Computed values

Q: What does r2SCAN+rVV10 give for orthorhombic SrSbO2Cl in Cmcm, orthorhombic?
A: The κph,a (300 K, r2SCAN BTE) is 3.99 W/m-K, the b-axis lattice thermal conductivity at 300 K from the Boltzmann transport equation with r2SCAN is 2.23 W/m-K, the κL,c(300 K) from DFT (r2SCAN) + phonon BTE is 9.63 W/m-K, the phonon mean-free-path at a normalised accumulated thermal conductivity of 0.5 at 300 K (Peierls–Boltzmann equation, r²SCAN) is 20.6 nm, the directionally averaged lattice thermal conductivity κl at 300 K for a monoisotopic composition (Peierls–Boltzmann equation, r2SCAN) is 5.32 W/m-K and the four-phonon scattering rate of heat-carrying phonons normalized to their total rate at 300 K (Boltzmann equation, r2SCAN functional) is 8.4 %.

Task: estimate the r2SCAN+rVV10 result for monoclinic Li3SbO4 in P2/c, monoclinic.
Answer: κph,a (300 K, r2SCAN BTE) 4.53 W/m-K, b-axis lattice thermal conductivity at 300 K from the Boltzmann transport equation with r2SCAN 4.88 W/m-K, κL,c(300 K) from DFT (r2SCAN) + phonon BTE 6.07 W/m-K, phonon mean-free-path at a normalised accumulated thermal conductivity of 0.5 at 300 K (Peierls–Boltzmann equation, r²SCAN) 38.8 nm, directionally averaged lattice thermal conductivity κl at 300 K for a monoisotopic composition (Peierls–Boltzmann equation, r2SCAN) 5.15 W/m-K and four-phonon scattering rate of heat-carrying phonons normalized to their total rate at 300 K (Boltzmann equation, r2SCAN functional) 8.1 %

Task: estimate the r2SCAN+rVV10 result for monoclinic Cd3Te2Se in Cc, monoclinic.
Answer: κph,a (300 K, r2SCAN BTE) 3.63 W/m-K, b-axis lattice thermal conductivity at 300 K from the Boltzmann transport equation with r2SCAN 3.19 W/m-K, κL,c(300 K) from DFT (r2SCAN) + phonon BTE 3.55 W/m-K, phonon mean-free-path at a normalised accumulated thermal conductivity of 0.5 at 300 K (Peierls–Boltzmann equation, r²SCAN) 179.6 nm, directionally averaged lattice thermal conductivity κl at 300 K for a monoisotopic composition (Peierls–Boltzmann equation, r2SCAN) 3.47 W/m-K and four-phonon scattering rate of heat-carrying phonons normalized to their total rate at 300 K (Boltzmann equation, r2SCAN functional) 29.3 %

In the lab, GaS (P63/mmc) shows a thermal conductivity of 10 W/(m K) (single crystal, in the basal plane, 295 K, steady-state heat flow).
Task: estimate the r2SCAN+rVV10 result for rhombohedral GaS in R-3m, rhombohedral.
Answer: κph,a (300 K, r2SCAN BTE) 33.02 W/m-K, b-axis lattice thermal conductivity at 300 K from the Boltzmann transport equation with r2SCAN 33.02 W/m-K, κL,c(300 K) from DFT (r2SCAN) + phonon BTE 2.70 W/m-K, phonon mean-free-path at a normalised accumulated thermal conductivity of 0.5 at 300 K (Peierls–Boltzmann equation, r²SCAN) 97.5 nm, directionally averaged lattice thermal conductivity κl at 300 K for a monoisotopic composition (Peierls–Boltzmann equation, r2SCAN) 24.09 W/m-K and four-phonon scattering rate of heat-carrying phonons normalized to their total rate at 300 K (Boltzmann equation, r2SCAN functional) 10.8 %

Task: estimate the r²SCAN result for Al6C3N2 in R-3m (remark: without scattering by electrons).
Answer: κph,a (300 K, r2SCAN BTE) 44.75 W/m-K, b-axis lattice thermal conductivity at 300 K from the Boltzmann transport equation with r2SCAN 44.75 W/m-K, κL,c(300 K) from DFT (r2SCAN) + phonon BTE 27.32 W/m-K, directionally averaged lattice thermal conductivity κl at 300 K for a monoisotopic composition (Peierls–Boltzmann equation, r2SCAN) 39.00 W/m-K and highest principal lattice thermal conductivity (LTC) at 300 K from an r2SCAN phonon BTE calculation 44.75 W/m-K

Task: estimate the r²SCAN result for orthorhombic Al4As2O9 in Pbam, orthorhombic.
Answer: κph,a (300 K, r2SCAN BTE) 12.68 W/m-K, b-axis lattice thermal conductivity at 300 K from the Boltzmann transport equation with r2SCAN 16.04 W/m-K, κL,c(300 K) from DFT (r2SCAN) + phonon BTE 21.44 W/m-K, phonon mean-free-path at a normalised accumulated thermal conductivity of 0.5 at 300 K (Peierls–Boltzmann equation, r²SCAN) 105.4 nm, directionally averaged lattice thermal conductivity κl at 300 K for a monoisotopic composition (Peierls–Boltzmann equation, r2SCAN) 16.78 W/m-K and four-phonon scattering rate of heat-carrying phonons normalized to their total rate at 300 K (Boltzmann equation, r2SCAN functional) 3.0 %

Task: estimate the r²SCAN result for tetragonal CuIn2AsS2 in I-4m2, tetragonal (remark: without scattering by electrons).
Answer: κph,a (300 K, r2SCAN BTE) 6.83 W/m-K, b-axis lattice thermal conductivity at 300 K from the Boltzmann transport equation with r2SCAN 6.83 W/m-K, κL,c(300 K) from DFT (r2SCAN) + phonon BTE 4.92 W/m-K, directionally averaged lattice thermal conductivity κl at 300 K for a monoisotopic composition (Peierls–Boltzmann equation, r2SCAN) 6.21 W/m-K and highest principal lattice thermal conductivity (LTC) at 300 K from an r2SCAN phonon BTE calculation 6.83 W/m-K

Task: estimate the r2SCAN+rVV10 result for orthorhombic KAlSb4 in Pnma, orthorhombic.
Answer: κph,a (300 K, r2SCAN BTE) 0.81 W/m-K, b-axis lattice thermal conductivity at 300 K from the Boltzmann transport equation with r2SCAN 3.30 W/m-K, κL,c(300 K) from DFT (r2SCAN) + phonon BTE 0.79 W/m-K, phonon mean-free-path at a normalised accumulated thermal conductivity of 0.5 at 300 K (Peierls–Boltzmann equation, r²SCAN) 16.9 nm, directionally averaged lattice thermal conductivity κl at 300 K for a monoisotopic composition (Peierls–Boltzmann equation, r2SCAN) 1.66 W/m-K and four-phonon scattering rate of heat-carrying phonons normalized to their total rate at 300 K (Boltzmann equation, r2SCAN functional) 12.0 %

Q: What does r²SCAN give for CuZn2AlTe4 in I-42m?
A: The κph,a (300 K, r2SCAN BTE) is 11.34 W/m-K, the b-axis lattice thermal conductivity at 300 K from the Boltzmann transport equation with r2SCAN is 11.34 W/m-K, the κL,c(300 K) from DFT (r2SCAN) + phonon BTE is 11.22 W/m-K, the phonon mean-free-path at a normalised accumulated thermal conductivity of 0.5 at 300 K (Peierls–Boltzmann equation, r²SCAN) is 204.9 nm, the directionally averaged lattice thermal conductivity κl at 300 K for a monoisotopic composition (Peierls–Boltzmann equation, r2SCAN) is 11.59 W/m-K and the Γ_4ph/Γ_total of heat-carrying phonons (r2SCAN, 300 K) is 15 %.

Q: What does r²SCAN give for rhombohedral ordered Ga0.5Al0.5As0.5P0.5 in R3m, rhombohedral?
A: The κph,a (300 K, r2SCAN BTE) is 51.76 W/m-K, the b-axis lattice thermal conductivity at 300 K from the Boltzmann transport equation with r2SCAN is 51.76 W/m-K, the κL,c(300 K) from DFT (r2SCAN) + phonon BTE is 45.46 W/m-K, the phonon mean-free-path at a normalised accumulated thermal conductivity of 0.5 at 300 K (Peierls–Boltzmann equation, r²SCAN) is 283.8 nm, the directionally averaged lattice thermal conductivity κl at 300 K for a monoisotopic composition (Peierls–Boltzmann equation, r2SCAN) is 51.03 W/m-K and the four-phonon scattering rate of heat-carrying phonons normalized to their total rate at 300 K (Boltzmann equation, r2SCAN functional) is 8.0 %.

Q: What does r²SCAN give for monoclinic LiYO2 in P2_1/c, monoclinic?
A: The κph,a (300 K, r2SCAN BTE) is 7.38 W/m-K, the b-axis lattice thermal conductivity at 300 K from the Boltzmann transport equation with r2SCAN is 6.97 W/m-K, the κL,c(300 K) from DFT (r2SCAN) + phonon BTE is 6.35 W/m-K, the phonon mean-free-path at a normalised accumulated thermal conductivity of 0.5 at 300 K (Peierls–Boltzmann equation, r²SCAN) is 34.7 nm, the directionally averaged lattice thermal conductivity κl at 300 K for a monoisotopic composition (Peierls–Boltzmann equation, r2SCAN) is 7.10 W/m-K and the four-phonon scattering rate of heat-carrying phonons normalized to their total rate at 300 K (Boltzmann equation, r2SCAN functional) is 4.5 %.

Q: What does r²SCAN give for Ruddlesden–Popper Sr3Sn2O7 in Cmc2_1, orthorhombic?
A: The κph,a (300 K, r2SCAN BTE) is 2.04 W/m-K, the b-axis lattice thermal conductivity at 300 K from the Boltzmann transport equation with r2SCAN is 2.38 W/m-K, the κL,c(300 K) from DFT (r2SCAN) + phonon BTE is 2.79 W/m-K, the phonon mean-free-path at a normalised accumulated thermal conductivity of 0.5 at 300 K (Peierls–Boltzmann equation, r²SCAN) is 25.5 nm, the directionally averaged lattice thermal conductivity κl at 300 K for a monoisotopic composition (Peierls–Boltzmann equation, r2SCAN) is 2.41 W/m-K and the four-phonon scattering rate of heat-carrying phonons normalized to their total rate at 300 K (Boltzmann equation, r2SCAN functional) is 14.5 %.

Task: estimate the r²SCAN result for monoclinic EuGd2Te4 in P2/m, monoclinic (remark: without scattering by electrons or spins).
Answer: κph,a (300 K, r2SCAN BTE) 3.23 W/m-K, b-axis lattice thermal conductivity at 300 K from the Boltzmann transport equation with r2SCAN 3.95 W/m-K, κL,c(300 K) from DFT (r2SCAN) + phonon BTE 2.66 W/m-K, directionally averaged lattice thermal conductivity κl at 300 K for a monoisotopic composition (Peierls–Boltzmann equation, r2SCAN) 3.23 W/m-K and highest principal lattice thermal conductivity (LTC) at 300 K from an r2SCAN phonon BTE calculation 3.95 W/m-K

Q: What does r²SCAN give for triclinic NiV2O6 in P-1, triclinic (remark: without scattering by spins)?
A: The κph,a (300 K, r2SCAN BTE) is 6.79 W/m-K, the b-axis lattice thermal conductivity at 300 K from the Boltzmann transport equation with r2SCAN is 5.64 W/m-K, the κL,c(300 K) from DFT (r2SCAN) + phonon BTE is 6.54 W/m-K, the directionally averaged lattice thermal conductivity κl at 300 K for a monoisotopic composition (Peierls–Boltzmann equation, r2SCAN) is 6.29 W/m-K and the highest principal lattice thermal conductivity (LTC) at 300 K from an r2SCAN phonon BTE calculation is 7.17 W/m-K.

Task: estimate the r²SCAN result for cubic ordered Cd0.75Zn0.25S in P-43m, cubic.
Answer: κph,a (300 K, r2SCAN BTE) 10.59 W/m-K, b-axis lattice thermal conductivity at 300 K from the Boltzmann transport equation with r2SCAN 10.59 W/m-K, κL,c(300 K) from DFT (r2SCAN) + phonon BTE 10.59 W/m-K, phonon mean-free-path at a normalised accumulated thermal conductivity of 0.5 at 300 K (Peierls–Boltzmann equation, r²SCAN) 138.6 nm, directionally averaged lattice thermal conductivity κl at 300 K for a monoisotopic composition (Peierls–Boltzmann equation, r2SCAN) 11.09 W/m-K and four-phonon scattering rate of heat-carrying phonons normalized to their total rate at 300 K (Boltzmann equation, r2SCAN functional) 28.0 %